Computed values

crystal  space group  case  experimental value  method  remark  result
Ta3Ru4Cu  Pmmm  -  -  r²SCAN  -  lowest zone-center optical phonon frequency (negative if imaginary) 78.46 cm⁻¹
ScCoTiSi2  C2/m  +2% biaxial strain in the (100) plane  -  r²SCAN  -  lattice constant a 9.485 angstrom; unit-cell edge length b 3.966 angstrom; cell parameter along the c axis 9.371 angstrom; density 4.543 g/cm^3; average nearest-neighbor distance ⟨d_NN⟩ 2.437 angstrom; distance from cobalt to the closest atom in its first coordination shell 2.242 angstrom
Cu2 Lu2 O5  Pna2₁  -  -  r²SCAN  -  bulk modulus K 140 GPa
As1 Co1 O6 Rh1  P3̄1c  T = 600 K  -  r2SCAN+U  -  wavenumber below which vibrational modes carry 50% of the heat current 90 cm⁻¹; wavenumber below which vibrational modes carry 90% of the heat current 213 cm⁻¹
Hf4Mo5Mn3  P-6m2  -  -  r²SCAN  -  net magnetization 0.0 Bohr magnetons per atom
Cl4 Fe1 K1 Rb1  P2₁  -  -  r2SCAN+U+rVV10  -  m_h* along b 12 mₑ; m_h* along a 18 mₑ
Au2ZnGa8  C2/m  -  -  r²SCAN  -  DOS at E_F with SOC 0.30 per eV per atom
Al2 Sn4 Sr3  C2/m  In substituting for Al, 1/6 substitution  -  GGA-PBEsol  -  ΔE_sub 0.0 eV
tetragonal Bi₂MgO₆(101) grown on rhombohedral Ga₂O₃(011̄2), coincidence cell 2  -  -  -  r2SCAN+rVV10  -  ideal work of separation 1.95 J/m2; minimum distance across the interface d_min 1.91 angstrom; interface dipole barrier -0.0322 eV
ordered Cs₀.₅Rb₀.₅BrI₂  R3̄m  -  -  r²SCAN  -  calculated minimum vertical band gap 1.934 eV
L10 MnNi  P4/mmm  -  volume = 11.89 Å³/atom (diffraction)  SOGGA11  -  average volume per atom 13 A^3/atom
VO₂(B)  C2/m  -  density = 4.05 g/cm³ (VO2(B)); VO2 (monoclinic, P21/c): cohesive energy = 5.9241 eV per atom (0 K)  r²SCAN  -  density 4.07 g/cm^3; formation energy with respect to competing phases -12 meV atom⁻¹; E_coh 6.09 eV per atom; electronic density of states at the Fermi level N(E_F) 0.30 per eV per atom
L10 VPt  -  -  -  r²SCAN  -  ⟨ε_2^inter⟩ (800–2500 nm) 31
Co7 Pd2 S8  R3m  double counting: fixed, bands: pbesol, kelvin: 600  -  PBEsol+DMFT at 600 K with a fixed double counting  -  proportion of states on the magnetic ions at the poorer edge of the DMFT band gap, defined as 0 if the gap is absent or set by a broad band 0.00 %
Ba1 N18 Ti18  P4/mmm  -  -  r²SCAN  -  average volume per atom 11 A^3/atom
Ca4 Sb3  I4̄3d  -  -  r2SCAN+rVV10  -  magnitude of the Sb quadrupole coupling constant 66.0 MHz; position of the highest-frequency peak in the antimony NQR spectrum 19.8 MHz
Ba1 O18 V13  P1  -  -  r2SCAN+U  -  mean Ba Bader volume 24.3 Å3; mean V Bader volume 8.3 Å3; mean O Bader volume 11.9 Å3
amorphous B₀.₅₁Al₀.₂₁Si₀.₁₆Ca₀.₁₂O₁.₅₂  -  -  -  r2SCAN with HSE06's shift  a learned potential made the glass  calculated optical band gap E_g from the Tauc plot 7.113 eV; refractive index n at λ = 633 nm 1.535
Au1 Ba2 Pd4 Sb3  P4̄m2  -  -  r²SCAN  -  formation energy per atom -0.8 eV per atom
Ca3 Cu1 Ni3  Cmcm  -  -  r²SCAN  -  CIELAB lightness 77; CIELAB red-green coordinate a* 0.00; b* 1; metric chroma C*_ab 1
ordered ScZr₀.₅Ti₀.₅N₂  P2/m  -  -  r²SCAN  -  T_vis of a 10 nm film 79 %; spectral width of the indefinite-permittivity range 0.00 eV; ⟨ε_2^inter⟩ (800–2500 nm) 4.3
Nb1 O4 Sc1  P2₁/c  -  -  GGA-PBEsol  -  lowest zone-center optical phonon frequency (negative if imaginary) -81.44 cm⁻¹; ⟨ε_∞⟩ 5.887; long-wavelength index of refraction (isotropic average) 2.426
Cd3 Pb2 S1 Te4  R3m  -  -  PET-OMAD-S (machine-learned potential)  without LO-TO splitting  maximum zone-center phonon frequency (no LO-TO splitting) 177 cm⁻¹
SiTe2  Ibam  (110) surface, ending in Te over Te and 2 Si, from the bulk band edges  -  HSE06  -  surface electron affinity (EA) 4.6 eV
Ca1 Mn1 O8 Se2  R3̄  -  -  r2SCAN+U  -  mean Ca Bader volume 13.4 Å3; mean Mn Bader volume 10.0 Å3; mean Se Bader volume 8.0 Å3; mean O Bader volume 14.0 Å3
F9 Sb1 Sn3  Pbcm  -  -  r²SCAN  -  highest phonon frequency ω_max 578 cm⁻¹; zone-center wavenumber ν_LO of the highest longitudinal mode 578 cm⁻¹; first moment of the normalized phonon density of states 204 cm⁻¹; Debye temperature Θ_D based on the mean phonon frequency ⟨ω⟩ 391 K; max. phononic bandgap width 41 cm⁻¹; zero-point energy 37.9 meV atom⁻¹
V2Ru3  I4/mmm  Zr substituting for V, 1 in 10  -  PET-OMat-S (machine-learned potential)  -  ΔE_sub 0.1 eV
hexagonal BN(0001)/SiC(110) [F4̄3m] heterojunction  -  -  -  r2SCAN+rVV10 with HSE06 band edges  -  band offset VBM(BN) − VBM(SiC) -0.37 eV; band offset CBM(BN) − CBM(SiC) 2.93 eV
CaScRh2  P4/mmm  on the lattice of CaYRh2  -  OFR2  doubtful  density of states N(E) averaged over approximately E_F ± 0.2 eV 0.453 states/eV per atom; Fermi-surface average of v_F 5.646 10⁵ m/s
VSn  -  (10-11) film, about 8 Å thick, with Pb for the outermost Sn  -  GGA-PBEsol  -  density of states N(E) averaged over approximately E_F ± 0.2 eV 0.914 states/eV per atom; degree of spin polarisation around E_F 4.31 %; largest atomic spin magnetic moment 0.318 μB
Zn2VN3  Cmc21  N on Zn's site, in equilibrium with the phases into which the crystal would decompose  -  r2SCAN with HSE06 band edges  -  defect formation energy with E_F halfway between the VBM and CBM 5.32 eV
Cl4 Cu1 Y1  I4̄  -  -  r²SCAN  -  low-frequency dielectric constant 6